First-principles data

hexagonal intermetallic ThPdIn (P-62m) by r2SCAN -> width of hyperbolic range 0.00 eV, mean interband ε2 from 800 to 2500 nm 37
tetragonal intermetallic Mn2FeGa (P4/mmm) by rMS-RPBEl -> net moment 1.78 μB per atom [measured: Mn2FeGa (tetragonal Heusler (D0_22-type), I4/mmm): saturation moment per atom = 0.1775 μB (5 K, magnetometry)]